DFT results

first-order quasi-harmonic phonons in HSE06 (with r2SCAN's k-mesh correction) run on Ta₆Mg₃O₁₁ (P3̄m1, No. 164) finished: mean linear thermal expansion at 300 K by HSE06 = 5.3 10⁻⁶/K, mean linear thermal expansion from 300 to 1000 K by HSE06 = 6.6 10⁻⁶/K, mean Grüneisen parameter at 300 K by HSE06 = 1.18, thermal pressure coefficient at 300 K by HSE06 = 3.18 MPa/K, Reuss bulk modulus at 300 K by HSE06 = 199.7 GPa, heat capacity at constant pressure at 300 K by HSE06 = 386 J/(mol K)
first-order quasi-harmonic phonons in HSE06 (with r2SCAN's k-mesh correction) run on Zr₄HfC₄ (I4/m, No. 87) finished: mean linear thermal expansion at 300 K by HSE06 = 5.2 10⁻⁶/K, mean linear thermal expansion from 300 to 1000 K by HSE06 = 6.2 10⁻⁶/K, mean Grüneisen parameter at 300 K by HSE06 = 1.34, thermal pressure coefficient at 300 K by HSE06 = 3.01 MPa/K, Reuss bulk modulus at 300 K by HSE06 = 191.5 GPa, heat capacity at constant pressure at 300 K by HSE06 = 176.4 J/(mol K)
first-order quasi-harmonic phonons in HSE06 (with r2SCAN's k-mesh correction) run on CaAl2C2 (P-3m1) finished: mean linear thermal expansion at 300 K by HSE06 = 7.5 10⁻⁶/K, mean linear thermal expansion from 300 to 1000 K by HSE06 = 9.3 10⁻⁶/K, mean Grüneisen parameter at 300 K by HSE06 = 1.27, thermal pressure coefficient at 300 K by HSE06 = 2.91 MPa/K, Reuss bulk modulus at 300 K by HSE06 = 127.4 GPa, heat capacity at constant pressure at 300 K by HSE06 = 90.5 J/(mol K)
first-order quasi-harmonic phonons in HSE06 (with r2SCAN's k-mesh correction) run on Y6WO12 (R-3) finished: mean linear thermal expansion at 300 K by HSE06 = 8.8 10⁻⁶/K, mean linear thermal expansion from 300 to 1000 K by HSE06 = 10.0 10⁻⁶/K, mean Grüneisen parameter at 300 K by HSE06 = 1.66, thermal pressure coefficient at 300 K by HSE06 = 4.01 MPa/K, Reuss bulk modulus at 300 K by HSE06 = 148.6 GPa, heat capacity at constant pressure at 300 K by HSE06 = 380 J/(mol K)
first-order quasi-harmonic phonons in HSE06 (with r2SCAN's k-mesh correction) run on CdMg₂₃Sr₆ (Fm3̄m, No. 225) finished: mean linear thermal expansion at 300 K by HSE06 = 20.7 10⁻⁶/K, mean Grüneisen parameter at 300 K by HSE06 = 1.25, thermal pressure coefficient at 300 K by HSE06 = 1.75 MPa/K, Reuss bulk modulus at 300 K by HSE06 = 26.9 GPa, heat capacity at constant pressure at 300 K by HSE06 = 744 J/(mol K), volume at 300 K with vibrations by HSE06 = 28.83 Å³ per atom
first-order quasi-harmonic phonons in HSE06 (with r2SCAN's k-mesh correction) run on SnInCuS₄ thiospinel (Imma, No. 74) finished: mean linear thermal expansion at 300 K by HSE06 = 13.5 10⁻⁶/K, mean linear thermal expansion from 300 to 1000 K by HSE06 = 14.3 10⁻⁶/K, mean Grüneisen parameter at 300 K by HSE06 = 1.62, thermal pressure coefficient at 300 K by HSE06 = 2.92 MPa/K, Reuss bulk modulus at 300 K by HSE06 = 69.0 GPa, heat capacity at constant pressure at 300 K by HSE06 = 163.1 J/(mol K)
first-order quasi-harmonic phonons in HSE06 (with r2SCAN's k-mesh correction) run on orthorhombic Ca₂Si finished: mean linear thermal expansion at 300 K by HSE06 = 15.1 10⁻⁶/K, mean linear thermal expansion from 300 to 1000 K by HSE06 = 15.8 10⁻⁶/K, mean Grüneisen parameter at 300 K by HSE06 = 1.21, thermal pressure coefficient at 300 K by HSE06 = 1.69 MPa/K, Reuss bulk modulus at 300 K by HSE06 = 36.4 GPa, heat capacity at constant pressure at 300 K by HSE06 = 71.4 J/(mol K)
first-order quasi-harmonic phonons in HSE06 (with r2SCAN's k-mesh correction) run on cation-ordered wurtzite WZn₃N₄ finished: mean linear thermal expansion at 300 K by HSE06 = 5.5 10⁻⁶/K, mean linear thermal expansion from 300 to 1000 K by HSE06 = 6.8 10⁻⁶/K, mean Grüneisen parameter at 300 K by HSE06 = 1.00, thermal pressure coefficient at 300 K by HSE06 = 2.52 MPa/K, Reuss bulk modulus at 300 K by HSE06 = 152.0 GPa, heat capacity at constant pressure at 300 K by HSE06 = 151.2 J/(mol K)
first-order quasi-harmonic phonons in HSE06 (with r2SCAN's k-mesh correction) run on BeZnSiO₄ (R3, No. 146) finished: mean linear thermal expansion at 300 K by HSE06 = 2.6 10⁻⁶/K, mean linear thermal expansion from 300 to 1000 K by HSE06 = 4.6 10⁻⁶/K, mean Grüneisen parameter at 300 K by HSE06 = 0.51, thermal pressure coefficient at 300 K by HSE06 = 1.25 MPa/K, Reuss bulk modulus at 300 K by HSE06 = 157.2 GPa, heat capacity at constant pressure at 300 K by HSE06 = 109.9 J/(mol K)
first-order quasi-harmonic phonons in HSE06 (with r2SCAN's k-mesh correction) run on Y₄SrGe₃Si₂O₁₇ (P2₁/m, No. 11) finished: mean linear thermal expansion at 300 K by HSE06 = 3.2 10⁻⁶/K, mean linear thermal expansion from 300 to 1000 K by HSE06 = 4.4 10⁻⁶/K, mean Grüneisen parameter at 300 K by HSE06 = 0.43, thermal pressure coefficient at 300 K by HSE06 = 0.93 MPa/K, Reuss bulk modulus at 300 K by HSE06 = 94.6 GPa, heat capacity at constant pressure at 300 K by HSE06 = 489 J/(mol K)
first-order quasi-harmonic phonons in HSE06 (with r2SCAN's k-mesh correction) run on Zn₃Pt (I4/mmm, No. 139) finished: mean linear thermal expansion at 300 K by HSE06 = 15.8 10⁻⁶/K, mean linear thermal expansion from 300 to 1000 K by HSE06 = 16.3 10⁻⁶/K, mean Grüneisen parameter at 300 K by HSE06 = 2.27, thermal pressure coefficient at 300 K by HSE06 = 6.35 MPa/K, Reuss bulk modulus at 300 K by HSE06 = 127.6 GPa, heat capacity at constant pressure at 300 K by HSE06 = 99.6 J/(mol K)
first-order quasi-harmonic phonons in HSE06 (with r2SCAN's k-mesh correction) run on InCuTe₂ (I4̄2d, No. 122) finished: mean linear thermal expansion at 300 K by HSE06 = 10.5 10⁻⁶/K, mean linear thermal expansion from 300 to 1000 K by HSE06 = 10.9 10⁻⁶/K, mean Grüneisen parameter at 300 K by HSE06 = 1.09, thermal pressure coefficient at 300 K by HSE06 = 1.43 MPa/K, Reuss bulk modulus at 300 K by HSE06 = 44.1 GPa, heat capacity at constant pressure at 300 K by HSE06 = 98.0 J/(mol K); vs measured: linear thermal expansion coefficient = 7.1 10⁻⁶/K, bulk modulus = 45 GPa (at room temperature)